## trigonal Zr5Te6 (10-11) on rhombohedral Ti8C5 (01-12)
r2SCAN+rVV10 results
ideal work of separation (W_sep): 1.63 J/m2
shortest film–substrate distance: 2.31 angstrom
contact potential difference: 0.40 eV

## Cs1 F2 H1 O6 S2 (C2/c, #15)
DFT (r2SCAN) results
electron occupation of the 5p subshell per cesium atom: 6.0
centroid of the occupied Cs 5p PDOS (E_VBM = 0): -4.79 eV
electron occupation of the 1s subshell per hydrogen atom: 0.4
centroid of the occupied H 1s PDOS (E_VBM = 0): -8.73 eV
electron occupation of the 3p subshell per sulfur atom: 1.3
centroid of the occupied S 3p PDOS (E_VBM = 0): -5.94 eV

## Pb3TiO5 (P21)
DFT (r2SCAN) results
remark: without LO-TO splitting
maximum zone-center phonon frequency (no LO-TO splitting): 767 1/cm

## Ag (111)/BaO (001) (rock salt type) interface
r2SCAN+rVV10 results
interlayer distance at the interface: 2.99 angstrom

## Mn2 Ni9 Zr1 (P4/mmm, #123)
DFT (r2SCAN) results
reflectivity at 450 nm: 58 %
reflectivity at 550 nm: 61 %
reflectivity at 633 nm: 59 %
reflectivity at 650 nm: 57 %

## Cu5 Pd4 (I4/mmm, #139)
r2SCAN+D3(BJ) results
density of states within about 0.2 eV of the Fermi energy: 0.478 states/eV per atom

## HfZrNb14 (Cmmm)
DFT (r2SCAN) results
magnitude of the Zr quadrupole coupling constant: 5.35 MHz
max. NQR freq. (Zr): 1.60 MHz

## Br2 Co1 F1 Rb1 (P21/m, #11)
r2SCAN+U+rVV10 results
electron occupation of the 4p subshell per rubidium atom: 6.0
centroid of the occupied Rb 4p PDOS (E_VBM = 0): -8.86 eV
electron occupation of the 3d subshell per cobalt atom: 7.2
centroid of the occupied Co 3d PDOS (E_VBM = 0): -2.92 eV
electron occupation of the 4p subshell per bromine atom: 5.6
centroid of the occupied Br 4p PDOS (E_VBM = 0): -1.64 eV

## YPd2Al (P63/mmc)
DFT (r2SCAN) results
wavelength of the reflectance dip: 490 nm
reflectance at the dip: 27 %

## Al2O3 (alumina) (Pnnm, #58)
hybrid DFT (HSE06) results
calculated band gap E_g: 6.10 eV
experiment: Al2O3 (R-3c): band gap 8.8 eV

## Cr1 Mg1 Mn3 O8 (Cm, #8)
r2SCAN+U and HSE06 results
maximum longitudinal piezoelectric coefficient e_33*: 0.32 C m⁻²
maximum longitudinal piezoelectric strain coefficient: 1.6 pC/N
largest shear piezoelectric strain coefficient: 2.8 pC/N
hydrostatic d coefficient magnitude: 1.3 pC/N
maximum longitudinal piezoelectric voltage coefficient g_33*: 18.8 mV m/N
largest squared thickness coupling factor: 0.4 %

## Ca1 Cs2 O12 Pu3 (P-1, #2)
DFT (r2SCAN) results
net spin moment with SOC: 1.87 μB per formula unit

## double perovskite NaLa2IrO6
DFT (r2SCAN) results
convex hull distance ΔE_hull: 0.0 meV per atom
cohesive energy: 5.82 eV atom⁻¹
ρ: 7.31 g cm⁻³
ΔE_f with SOC: -2.528 eV atom⁻¹

## Au3 Hf1 (Pmmn, #59)
DFT (r2SCAN) results
intrinsic resistivity at 300 K: 21.0 uOhm cm

## C22H24N2O18 (P-1)
r2SCAN+rVV10 results
electron occupation of the 2p subshell per carbon atom: 2.5
centroid of the occupied C 2p PDOS (E_VBM = 0): -4.88 eV
electron occupation of the 1s subshell per hydrogen atom: 0.5
centroid of the occupied H 1s PDOS (E_VBM = 0): -6.18 eV
electron occupation of the 2p subshell per oxygen atom: 4.7
centroid of the occupied O 2p PDOS (E_VBM = 0): -3.25 eV

## Bi1 Sb3 Te6 (R3m, #160)
r2SCAN+rVV10 results
E_form: -0.17 eV atom⁻¹

## Fe4 Ge2 Y1 (Pnnm, #58)
DFT (r2SCAN) results
largest atomic magnetic moment: 2.71 μ_B
μ_0M: 1.08 T
magnitude of the spin polarization at the Fermi level: 13 %
energy by which FM order is favored over the best competing order: 17 meV per magnetic atom
experiment: ordered moment 0.63 μB (polycrystal, for Fe, 1.5 K, neutron powder diffraction)

## Pd4AuIn (C2/m), at 12 GPa
hybrid DFT (HSE06) results
density of states within about 0.2 eV of the Fermi energy: 0.279 states/eV per atom

## Cr1 Ge1 Se3 (R-3, #148)
r2SCAN+rVV10 results
Curie point temperature: 59 K
molecular-field ordering temperature: 88 K
Curie–Weiss θ: 88 K
spin-wave bandwidth: 31 meV
magnon stiffness: 55 meV Å²
exchange stiffness: 0.58 pJ/m

## Mn1 O6 V1 W1 (P-1, #2)
r2SCAN+U results
average QTAIM atomic volume of Mn: 10.0 Å3
average QTAIM atomic volume of V: 6.9 Å3
average QTAIM atomic volume of W: 8.6 Å3
average QTAIM atomic volume of O: 12.6 Å3

## Cu1 Hf1 Ti1 (P4/mmm, #123)
DFT (r2SCAN) results
real part of the dielectric function at 633 nm: 0.32
ε″(633 nm): 30

## In3CrO6 (R-3)
hybrid DFT (HSE06) results
largest sphere-integrated Cr moment magnitude: 2.50 μ_B

## C1 Ho1 Rh3 (Pm-3m, #221), valence-band holes
r2SCAN+SOC results
remark: The undoped crystal's own electrons and holes change the coefficient by 10 μV/K or more up to 10²⁰ per cm³ at 300 K, up to 10²¹ at 600 K and up to 10²¹ at 900 K, and the second set's often at heavier doping and lower temperature too. Those values, of which some even have their sign reversed, hang on the overlap, and on giving electrons and holes the same relaxation time. r2SCAN can close a real gap. In the DFT code and without spin-orbit coupling, HSE06 gives these bands no gap
S (300 K, doping 1e+18 cm⁻³): -10 uV/K
S (300 K, doping 1e+19 cm⁻³): -10 uV/K
S (300 K, doping 1e+20 cm⁻³): -9 uV/K
S (300 K, doping 1e+21 cm⁻³): 24 uV/K

## CuAu (101)/V-terminated VB2 (0001) (aluminium diboride type) interface
r2SCAN+rVV10 results
separation work: 4.06 J/m2
interfacial work of adhesion (bounded above by 2γ of the metal): 2.81 J/m2
equilibrium wetting angle θ_eq: 0 °
interlayer distance at the interface: 2.11 angstrom